According to GGA-PBEsol, BaIn2TeSe3 [C2] (-3% (100) biaxial strain, out-of-plane dimension fixed) has a strain energy of 11.91 meV atom⁻¹ and an average in-plane stress (tensile positive) of -2.183 GPa.
According to HSE06 hybrid DFT, a Zn(Ga)-F(i) pair in wurtzite gallium nitride (remark: Zn_Ga–F_i can rearrange into a lower defect; F_i can rearrange into a lower defect) has a pairing energy for (Zn(Ga)-F(i))^{×} formed from Zn(Ga)′ + F(i)^{•} (isolated defects minus complex) of 0.93 eV, a pairing energy for (Zn(Ga)-F(i))′ formed from Zn(Ga)′ + F(i)^{×} (isolated defects minus complex) of 0.40 eV and a pairing energy for (Zn(Ga)-F(i))′′ formed from Zn(Ga)′ + F(i)′ (isolated defects minus complex) of -0.37 eV.
At the r²SCAN+rVV10 level, InAlSeS2 [Cmc21] shows a constant-volume specific heat capacity at 298 K of 0.392 J/g·K.
At the GGA-PBEsol level, TaNbCN [P-3m1] shows a bulk modulus of 316 GPa.
According to r2SCAN meta-GGA, LiCa2SiN3 [P21/c] has a shear elastic modulus of 45.2 GPa, an E of 114 GPa, a Poisson's ratio (μ) of 0.26, a density of 2.96 g/cm3, a bulk modulus of 67.1 GPa and a universal elastic anisotropy index of 1.7.
Experimentally, CaZn5 (ξ, P6/mmm) has a formation enthalpy of -138.1 kJ/mol. According to r2SCAN meta-GGA, CaZn5 [Pnma] has an E_form of -0.25 eV atom⁻¹.
According to r²SCAN+rVV10, Rb2HfI2Cl4 [I4/mmm] has a convex hull distance ΔE_hull of 20 meV atom⁻¹, a cohesive energy E_c of 3.85 eV atom⁻¹, a density of 4.13 g/cm3 and a SOC-corrected formation energy of -2.012 eV atom⁻¹.
At the r²SCAN with HSE06 band edges level, the point defect Cu(i) in chalcopyrite-type CuPN2 (host decomposition products as atomic reservoirs) (remark: further charges may be stable) shows a defect formation energy at mid-gap of 4.51 eV.
According to GGA-PBEsol, MnCo2Al3 [P4/mmm] has a current-weighted electron mean free path at 300 K of 18 nm and an absolute spin polarisation of the current of 0.0 %.
At the r²SCAN+U level, MnSi2O5 [C2/c] shows a net magnetic moment μ of 0.00 Bohr magnetons per atom.
At the r²SCAN+U level, CoMnCrO4 [P4122] (for T = 300 K) shows a phononic part of the thermal conductivity for heat flow along the crystallographic a axis of 33 W/(m K), a lattice thermal conductivity along the b axis of 33 W/(m K) and a κ_lat (c axis) of 32 W/(m K).
At the r2SCAN meta-GGA level, SrAu8Bi3 [R3m] shows a strontium 4d density of states at the Fermi energy per eV per strontium atom of 0.25, a gold 5d density of states at the Fermi energy per eV per gold atom of 0.053, a bismuth 6s density of states at the Fermi energy per eV per bismuth atom of 0.030 and a bismuth 6p density of states at the Fermi energy per eV per bismuth atom of 0.41.
Experiment gives PdGa5 (I4/mcm) a Debye temperature of 304 K (single crystal, calorimetric, T³ term of normal-state heat capacity). According to r2SCAN meta-GGA, PdGa5 [I4/mcm] (remark: metallic, and in good metals electrons carry most of the heat) has an electronic thermal conductivity from the Wiedemann–Franz law at 300 K of 33 W/(m K), a B/G of 1.98, a longitudinal acoustic velocity of 4.44 km s⁻¹, a sound velocity v_T (shear mode) of 2.44 km s⁻¹, an average sound velocity of 2.72 km s⁻¹, a θ_D of 315 K and a minimum phonon thermal conductivity of 0.78 W/(m K).
When LaGa3SnS7 (monoclinic) is measured, the density is 4.052 g/cm³ (calculated from X-ray cell). According to r2SCAN meta-GGA, LaGa3SnS7 [P21/c] has a convex hull distance ΔE_hull of 4 meV atom⁻¹, a cohesive energy E_c of 4.17 eV atom⁻¹, a density of 3.96 g/cm3 and a SOC-corrected formation energy of -1.132 eV atom⁻¹.
At the r2SCAN meta-GGA level, the CaCu5-type ThNi5 (11-22) surface shows a surface energy σ of 2.26 J m-2.
According to r²SCAN+rVV10, NaCuTeSe3 [P21/m] has a reflectance at 450 nm of 45 %, a reflectance at 550 nm of 47 %, a reflectance at 633 nm of 46 % and a reflectance at 650 nm of 46 %.
According to r²SCAN+rVV10, La4GeSb2Te [P2/m] has a ħω_p of 1.43 eV, an rms Fermi velocity ⟨v_F²⟩^(1/2) of 4.52 ×10⁵ m/s, a ρ·λ of 118 ×10⁻¹⁶ Ω m², a ħω_p,min of 1.37 eV, a plasma frequency along the direction where it is highest of 1.48 eV and a figure of merit ρλ along the optimal transport axis of 113 ×10⁻¹⁶ Ω m².
According to r²SCAN+rVV10, BiOAt [P4/nmm] has a conduction-band effective mass of 0.22 m_0.
According to r2SCAN meta-GGA, ordered Ni2Ge0.5Si0.5 [P4/mmm] has a wavenumber of the lowest-lying optical phonon at the Brillouin zone centre (negative if imaginary) of 146.8 cm⁻¹.
According to r2SCAN meta-GGA, Cu2Cr3HfS8 [Pmna] (remark: metallic, and in good metals electrons carry most of the heat) has a B/G of 2.31, a longitudinal acoustic velocity of 5.53 km s⁻¹, a sound velocity v_T (shear mode) of 2.90 km s⁻¹, an average sound velocity of 3.24 km s⁻¹, a θ_D of 369 K and a minimum phonon thermal conductivity of 0.92 W/(m K).
According to r2SCAN meta-GGA, Nb2Co6B [Fm-3m] has a niobium 4d density of states at the Fermi energy per eV per niobium atom of 0.14, a cobalt 3d density of states at the Fermi energy per eV per cobalt atom of 0.60 and a boron 2p density of states at the Fermi energy per eV per boron atom of 0.065.
At the r2SCAN meta-GGA level, RbCuNpS3 [Cmcm] shows a DOS-weighted average of E − E_VBM over occupied Np 5f states of -0.78 eV, a per-atom electron population of the occupied S(3p) states of 4.7 and a DOS-weighted average of E − E_VBM over occupied S 3p states of -2.68 eV.
At the r2SCAN meta-GGA level, Ag7Te2Se2 [Cm] shows a principal component of the electric field gradient at the tellurium site of -6.49 ×10²¹ V/m² and an asymmetry parameter of the electric field gradient at Te of 0.69.
According to DD-r²SCANH, wurtzite magnesium sulfide [P63mc] has a calculated energy band gap of 5.74 eV.
According to r2SCAN meta-GGA, CrPd4 [I4/m] has a stiffness coefficient c16 of -20.2 GPa.
At the r²SCAN+rVV10 with HSE06 band edges level, Sn vacancy in MgSnSb2 [I-42d] (remark: further charges may be stable) shows a (0/2-) level relative to the valence band maximum of 0.94 eV and a (0/2-) level's depth below the conduction band minimum of 0.09 eV.
At the r2SCAN meta-GGA level, Sc8FeSn2 [Immm] shows a mean Bader charge on scandium atoms of 1.09 e, a mean Bader charge on iron atoms of -3.47 e and a mean Bader charge on tin atoms of -2.61 e.
According to r2SCAN meta-GGA, Y3Au2In4 [C2/m] has an yttrium 4d density of states at the Fermi energy per eV per yttrium atom of 0.81, a gold 5d density of states at the Fermi energy per eV per gold atom of 0.082, an indium 5s density of states at the Fermi energy per eV per indium atom of 0.026 and an indium 5p density of states at the Fermi energy per eV per indium atom of 0.20.
According to r²SCAN with HSE06 band edges, the point defect Vac(O) in ZrCuSiAs-type LaZnAsO (remark: further charges may be stable) has a 0–0 transition energy for electron capture starting from charge state +2 of 0.78 eV, a relaxation energy E_rel (electron capture, initial charge +2) of 0.48 eV, a mean phonon energy of the q → q − 1 electron-capture transition with q = +2 of 29 meV, a lower bound on the electron–phonon coupling strength (Huang–Rhys S) for electron capture at defect charge +2 of 16.7 and a configuration-coordinate crossing-point barrier for electron capture by the +2 charge state of 0.05 eV.
At the r²SCAN with HSE06 band edges level, the point defect Vac(Ti) in ilmenite-type magnesium titanate (optimal growth conditions for forming the defect) shows a formation energy at the VBM for charge state +4 of 2.00 eV, a formation energy at the VBM for charge state +3 of 2.71 eV, a formation energy at the VBM for charge state +1 of 4.20 eV, a formation energy at the VBM for charge state 0 of 6.03 eV and a formation energy at the VBM for charge state -1 of 8.64 eV.
At the HSE06 hybrid DFT level, the Mo4BSi (101) surface [P4/mcc] (9.2 Å slab) shows an electronic density of states near the Fermi level (within about 0.2 eV) of 0.335 states/eV per atom.
At the r2SCAN meta-GGA level, a (210)-oriented surface of ZnGeN2 (zinc germanium nitride) [P21/c] (outermost layer N, subsurface GeN (out of ZnGeN2), Zn (out of ZnGe), Ge (out of ZnGe), ZnN (out of ZnGeN2) and N, from the bulk band edges) shows a valence band maximum below the vacuum level of 6.94 eV.